DFT results

Calculations on niobium (Fddd, no. 70) with GAM (remark: without LO-TO splitting) yield a highest phonon wavenumber at q = 0 (without LO–TO splitting) of 242 1/cm. With r2SCAN, we obtain for MgZnS2 (Pna21) (remark: without LO-TO splitting) a highest phonon wavenumber at q = 0 (without LO–TO splitting) of 363 1/cm. Calculations on Nb3Ir2NiZnAl2 (Amm2) with MACE-MPA-0 (machine-learned potential) (remark: without LO-TO splitting) yield a highest phonon wavenumber at q = 0 (without LO–TO splitting) of 283 1/cm. Calculations on Mg5CdZn2O8 (P4/mmm, no. 123) (at 2.5 GPa) with PBEsol (remark: without LO-TO splitting) yield a highest phonon wavenumber at q = 0 (without LO–TO splitting) of 648 1/cm. With HSE06, we obtain for Zr2NiSn (P2_1/m, no. 11) (remark: without LO-TO splitting) a highest phonon wavenumber at q = 0 (without LO–TO splitting) of 220 1/cm. Calculations on LiLa4NiO8 (Cmmm, no. 65) with r²SCAN+U (remark: without LO-TO splitting) yield a highest phonon wavenumber at q = 0 (without LO–TO splitting) of 694 1/cm. With PET-MAD-S 1.6 (machine-learned potential), we obtain for HfTi2Mg (P4/mmm) (remark: without LO-TO splitting) a highest phonon wavenumber at q = 0 (without LO–TO splitting) of 281 1/cm. With PET-OMAD, harmonic, on a structure that the potential relaxed and DFT didn't, we obtain for scheelite-type BaWO4 (I41/a) (remark: without LO-TO splitting) a highest phonon wavenumber at q = 0 (without LO–TO splitting) of 910 1/cm. In the lab, it shows a highest zone-centre phonon of 925 cm⁻¹ (spontaneous Raman). With rVV10, we obtain for SiH3I (Cmc2_1, no. 36) (at 4 GPa) (remark: without LO-TO splitting) a highest phonon wavenumber at q = 0 (without LO–TO splitting) of 2262 1/cm. With r²SCAN+D3(BJ)-ATM, we obtain for 2H-ScCuO2 (P6_3/mmc, no. 194) (-3% axial strain along [1-100] at fixed cross-section) (remark: without LO-TO splitting) a highest phonon wavenumber at q = 0 (without LO–TO splitting) of 773 1/cm. With HSE06, we obtain for Ca2PtNi3 (R-3m, no. 166) (remark: without LO-TO splitting) a highest phonon wavenumber at q = 0 (without LO–TO splitting) of 238 1/cm. With HSE06, we obtain for beta-molybdenum digermanide (I4/mmm, no. 139) ([001]–[100] shear strain: +3%) (remark: without LO-TO splitting) a highest phonon wavenumber at q = 0 (without LO–TO splitting) of 280 1/cm. With SevenNet-0 (machine-learned potential), we obtain for Cd4Ag5 (I4/mmm) (remark: without LO-TO splitting) a highest phonon wavenumber at q = 0 (without LO–TO splitting) of 122 1/cm.